Calculated properties

| crystal | symmetry | observed | method | result |
|---|---|---|---|---|
| Sr3La3MgTe8 | R-3m | - | r2SCAN+rVV10 | energy above the convex hull 70 meV/atom; atomisation energy per atom 4.45 eV per atom; DOS(EF) 0.28 per eV per atom; Sommerfeld parameter γ from the bare DOS at EF 9.8 mJ/(mol K²); mass per unit volume 5.20 g/cc; formation energy with SOC -1.749 eV per atom |
| Zr₂CSe | R3̄m, rhombohedral | - | r2SCAN | energy above the convex hull 71 meV/atom; atomisation energy per atom 6.70 eV per atom; DOS(EF) 0.26 per eV per atom; Sommerfeld parameter γ from the bare DOS at EF 2.44 mJ/(mol K²); mass per unit volume 6.80 g/cc |
| Sr₂AgIn | P2₁/m, monoclinic | - | r2SCAN | energy above the convex hull 43 meV/atom; atomisation energy per atom 2.60 eV per atom; DOS(EF) 0.65 per eV per atom; Sommerfeld parameter γ from the bare DOS at EF 6.08 mJ/(mol K²); mass per unit volume 4.81 g/cc |
| YB | Pnma, orthorhombic | - | r2SCAN | energy above the convex hull 52 meV/atom; atomisation energy per atom 5.58 eV per atom; DOS(EF) 0.24 per eV per atom; Sommerfeld parameter γ from the bare DOS at EF 1.12 mJ/(mol K²); mass per unit volume 4.52 g/cc |
| IrZn3 | P63/mmc | - | r2SCAN | energy above the convex hull 42 meV/atom; atomisation energy per atom 3.12 eV per atom; DOS(EF) 0.34 per eV per atom; Sommerfeld parameter γ from the bare DOS at EF 3.20 mJ/(mol K²); mass per unit volume 11.84 g/cc; formation energy with SOC -0.219 eV per atom |
| Zr₄NiRu₃ | Pmmm, orthorhombic | - | r2SCAN | energy above the convex hull 50 meV/atom; atomisation energy per atom 6.39 eV per atom; DOS(EF) 0.36 per eV per atom; Sommerfeld parameter γ from the bare DOS at EF 6.80 mJ/(mol K²); mass per unit volume 8.80 g/cc |
| LaY₂Ni₂ | C2/c, monoclinic | - | r2SCAN | energy above the convex hull 62 meV/atom; atomisation energy per atom 4.53 eV per atom; DOS(EF) 0.75 per eV per atom; Sommerfeld parameter γ from the bare DOS at EF 8.90 mJ/(mol K²); mass per unit volume 5.99 g/cc |
| Nb₃Mo₂Ru | P4/mmm, tetragonal | - | r2SCAN | energy above the convex hull 23 meV/atom; atomisation energy per atom 6.36 eV per atom; DOS(EF) 0.75 per eV per atom; Sommerfeld parameter γ from the bare DOS at EF 10.56 mJ/(mol K²); mass per unit volume 9.65 g/cc |
| Ti₃NbZn | C2/m, monoclinic | - | r2SCAN | energy above the convex hull 49 meV/atom; atomisation energy per atom 4.45 eV per atom; DOS(EF) 0.91 per eV per atom; Sommerfeld parameter γ from the bare DOS at EF 10.75 mJ/(mol K²); mass per unit volume 5.97 g/cc |
| CsCuUTe₄ | P2₁/m, monoclinic | - | r2SCAN+rVV10 | energy above the convex hull 48 meV/atom; atomisation energy per atom 3.78 eV per atom; DOS(EF) 0.16 per eV per atom; Sommerfeld parameter γ from the bare DOS at EF 2.59 mJ/(mol K²); mass per unit volume 6.73 g/cc; formation energy with SOC -0.789 eV per atom |
| LaCuAu4Ga2 | R-3m | - | r2SCAN | energy above the convex hull 70 meV/atom; atomisation energy per atom 3.84 eV per atom; DOS(EF) 0.34 per eV per atom; Sommerfeld parameter γ from the bare DOS at EF 6.48 mJ/(mol K²); mass per unit volume 12.29 g/cc; formation energy with SOC -0.450 eV per atom |
| Ce2NbReN6 | P21/c | - | r2SCAN | energy above the convex hull 31 meV/atom; atomisation energy per atom 6.24 eV per atom; DOS(EF) 0.53 per eV per atom; Sommerfeld parameter γ from the bare DOS at EF 12.5 mJ/(mol K²); mass per unit volume 8.72 g/cc; formation energy with SOC -1.177 eV per atom |
| Hf₂Ru₅B₂Sb | P4/mbm, tetragonal | - | r2SCAN | energy above the convex hull 0.0 meV/atom; atomisation energy per atom 6.59 eV per atom; DOS(EF) 0.29 per eV per atom; Sommerfeld parameter γ from the bare DOS at EF 6.8 mJ/(mol K²); mass per unit volume 12.15 g/cc; formation energy with SOC -0.675 eV per atom |
| Ba₈Mg₂In | C2/m, monoclinic | - | r2SCAN | energy above the convex hull 25 meV/atom; atomisation energy per atom 2.14 eV per atom; DOS(EF) 0.69 per eV per atom; Sommerfeld parameter γ from the bare DOS at EF 17.9 mJ/(mol K²); mass per unit volume 3.73 g/cc |
| Ni₂Rh₂Zn | C2/m, monoclinic | - | r2SCAN | energy above the convex hull 66 meV/atom; atomisation energy per atom 4.44 eV per atom; DOS(EF) 0.82 per eV per atom; Sommerfeld parameter γ from the bare DOS at EF 9.70 mJ/(mol K²); mass per unit volume 10.35 g/cc |
| BaCa2Ag6 | P6/mmm | - | r2SCAN | energy above the convex hull 53 meV/atom; atomisation energy per atom 2.83 eV per atom; DOS(EF) 0.40 per eV per atom; Sommerfeld parameter γ from the bare DOS at EF 8.55 mJ/(mol K²); mass per unit volume 6.29 g/cc |
| CuNi2Se4 | Cmmm | - | r2SCAN | energy above the convex hull 16 meV/atom; atomisation energy per atom 3.65 eV per atom; DOS(EF) 0.37 per eV per atom; Sommerfeld parameter γ from the bare DOS at EF 6.16 mJ/(mol K²); mass per unit volume 6.48 g/cc |
| Cr2CoPd9 | P4/mmm | - | r2SCAN | energy above the convex hull 16 meV/atom; atomisation energy per atom 4.15 eV per atom; DOS(EF) 1.23 per eV per atom; Sommerfeld parameter γ from the bare DOS at EF 34.7 mJ/(mol K²); mass per unit volume 10.63 g/cc |
| Hf₃RhIr₂ | P4/mmm, tetragonal | - | r2SCAN | energy above the convex hull 105 meV/atom; atomisation energy per atom 7.39 eV per atom; DOS(EF) 0.64 per eV per atom; Sommerfeld parameter γ from the bare DOS at EF 9.12 mJ/(mol K²); mass per unit volume 16.34 g/cc; formation energy with SOC -0.933 eV per atom |
| MnNb₂Te₆ | C2/m, monoclinic | - | r2SCAN+rVV10 | energy above the convex hull 28 meV/atom; atomisation energy per atom 4.04 eV per atom; DOS(EF) 0.42 per eV per atom; Sommerfeld parameter γ from the bare DOS at EF 8.82 mJ/(mol K²); mass per unit volume 6.96 g/cc; formation energy with SOC -0.479 eV per atom |
| Ce₂AmN₃ | Immm, orthorhombic | - | r2SCAN | energy above the convex hull 5 meV/atom; atomisation energy per atom 5.66 eV per atom; DOS(EF) 1.16 per eV per atom; Sommerfeld parameter γ from the bare DOS at EF 16.38 mJ/(mol K²); mass per unit volume 9.71 g/cc; formation energy with SOC -1.596 eV per atom |
| NiFe(PO4)2 | R3 | - | r2SCAN | energy above the convex hull 70 meV/atom; atomisation energy per atom 5.13 eV per atom; DOS(EF) 0.15 per eV per atom; Sommerfeld parameter γ from the bare DOS at EF 4.3 mJ/(mol K²); mass per unit volume 3.65 g/cc |
| MgRh₂Cu | P4/mmm, tetragonal | - | r2SCAN | energy above the convex hull 80 meV/atom; atomisation energy per atom 4.29 eV per atom; DOS(EF) 0.71 per eV per atom; Sommerfeld parameter γ from the bare DOS at EF 6.68 mJ/(mol K²); mass per unit volume 8.98 g/cc |
| Rb3Pa2USe6 | C2/m | - | r2SCAN+rVV10 | energy above the convex hull 22 meV/atom; atomisation energy per atom 4.77 eV per atom; DOS(EF) 0.59 per eV per atom; Sommerfeld parameter γ from the bare DOS at EF 16.7 mJ/(mol K²); mass per unit volume 6.46 g/cc; formation energy with SOC -1.544 eV per atom |
| Ca₆MgZn₅ | Cmmm, orthorhombic | - | r2SCAN | energy above the convex hull 33 meV/atom; atomisation energy per atom 1.99 eV per atom; DOS(EF) 0.62 per eV per atom; Sommerfeld parameter γ from the bare DOS at EF 17.6 mJ/(mol K²); mass per unit volume 3.22 g/cc |
| Mg₂CoSi₂ | C2/m, monoclinic | - | r2SCAN | energy above the convex hull 75 meV/atom; atomisation energy per atom 3.74 eV per atom; DOS(EF) 0.31 per eV per atom; Sommerfeld parameter γ from the bare DOS at EF 3.70 mJ/(mol K²); mass per unit volume 3.50 g/cc |
| Nb₅Rh₄Pt | P4/mmm, tetragonal | - | r2SCAN | energy above the convex hull 12 meV/atom; atomisation energy per atom 6.46 eV per atom; DOS(EF) 0.80 per eV per atom; Sommerfeld parameter γ from the bare DOS at EF 18.7 mJ/(mol K²); mass per unit volume 11.31 g/cc; formation energy with SOC -0.500 eV per atom |
| Sc9MgZr2 | P4/mmm | - | r2SCAN | energy above the convex hull 66 meV/atom; atomisation energy per atom 4.06 eV per atom; DOS(EF) 1.12 per eV per atom; Sommerfeld parameter γ from the bare DOS at EF 31.6 mJ/(mol K²); mass per unit volume 3.46 g/cc |
| CaBe2Ge2-type YIr₂Si₂ | - | Sommerfeld coefficient = 8 mJ/(mol K²) (from the heat capacity, on a polycrystal) | r2SCAN | energy above the convex hull 28 meV/atom; atomisation energy per atom 6.69 eV per atom; DOS(EF) 0.44 per eV per atom; Sommerfeld parameter γ from the bare DOS at EF 5.15 mJ/(mol K²); mass per unit volume 10.61 g/cc; formation energy with SOC -1.136 eV per atom |
| La₆Co₂C | C2/m, monoclinic | - | r2SCAN+rVV10 | energy above the convex hull 87 meV/atom; atomisation energy per atom 4.80 eV per atom; DOS(EF) 0.67 per eV per atom; Sommerfeld parameter γ from the bare DOS at EF 14.31 mJ/(mol K²); mass per unit volume 6.17 g/cc |
| CaLa₂Al₉ | R3̄m, rhombohedral | - | r2SCAN | energy above the convex hull 66 meV/atom; atomisation energy per atom 3.87 eV per atom; DOS(EF) 0.51 per eV per atom; Sommerfeld parameter γ from the bare DOS at EF 14.5 mJ/(mol K²); mass per unit volume 3.69 g/cc |
| Ni3RhGa4 | I4/mmm | - | r2SCAN | energy above the convex hull 60 meV/atom; atomisation energy per atom 4.27 eV per atom; DOS(EF) 0.46 per eV per atom; Sommerfeld parameter γ from the bare DOS at EF 8.56 mJ/(mol K²); mass per unit volume 9.32 g/cc |